First-principles data

A sheet of InPN2 (two layers, turned 180°, N over N) was studied in LDA, where its density of states within about 0.2 eV of the Fermi level equals 0.227 states/eV per atom and its binding energy of the two layers equals 0.165 J/m².
Within GGA-PBE, a (101)-oriented Sn3Au4Cs surface in P4/mmm, no. 123 (remark: perhaps lowered by a distortion) is found to have a surface energy of 0.2 J/m².
KPd5P3 in Cmcm was studied in a learned potential, quasi-harmonic to first order, on a structure that the potential relaxed and DFT didn't, where its mean linear thermal expansion at 300 K by a learned potential equals 14.7 10⁻⁶/K, its mean linear thermal expansion from 300 to 1000 K by a learned potential equals 15.4 10⁻⁶/K, its mean Grüneisen parameter at 300 K by a learned potential equals 2.10, its thermal pressure coefficient at 300 K by a learned potential equals 4.78 MPa/K, its thermal expansion along a at 300 K by a learned potential equals 11.1 10⁻⁶/K and its thermal expansion along b at 300 K by a learned potential equals 17.5 10⁻⁶/K.
hcp Ti (under 3 GPa) was studied in PET-MAD-S 1.6 (machine-learned potential), where its lowest optical phonon at the zone centre (negative if imaginary) equals 113.2 cm⁻¹.
Within r²SCAN, AlHg2Li2P3 in Imm2, no. 44 is found to have an electron effective mass of 0.11 electron masses.
K2TeO3 in P31m, no. 157 was studied in HSE, where its calculated least direct gap equals 5.38 eV, its density equals 3.57 g/cm³ and its energy above competing phases equals 84 meV/atom.
NaICl4 in I4/mcm was studied in r²SCAN, where its volume equals 28 Å³ per atom.
Within r²SCAN, double perovskite TaScBa2O6 in Fm-3m, no. 225 is found to have a calculated least direct gap of 3.63 eV. In experiments on it, the band gap is 4.66 eV (powder, diffuse reflectance).
Within r2SCAN+rVV10, HgCdAsI in Pmma is found to have a volume of 33 Å³ per atom.
Within GGA-PBE, c-BN is found to have a calculated smallest direct gap of 8.854 eV. In experiments on BN (hexagonal (layered), P63/mmc), the smallest direct gap is 6.42 eV (film, 300 K, photocurrent excitation spectroscopy).
Within r²SCAN, TaZr2TiN4 in P4/mmm is found to have a lowest optical phonon at the zone centre (negative if imaginary) of 126.6 cm⁻¹.
Within r²SCAN, YLuLa2Sb2 in P-4m2, no. 115 is found to have a volume of 31 Å³ per atom.
PtGe2O6 in P42/mnm was studied in Slack's formula on r2SCAN's elastic constants, where its lattice thermal conductivity at 300 K by Slack's formula equals 10.5 W/(m K).
Within r2SCAN+U+V, Fe2Cs3Cl9 in P-3m1, no. 164 (element: Fe) is found to have a mean U by linear response in r2SCAN of 3.76 eV and a mean V to the ligands by linear response in r2SCAN of 0.00 eV.
Within GGA-PBEsol, TiCaOF4 in Cc, no. 9 is found to have a calculated band gap of 3.9 eV.
Within PET-OMAD-S (machine-learned potential), YScN2 in R3m, no. 160 is found to have a bulk modulus of 126 GPa.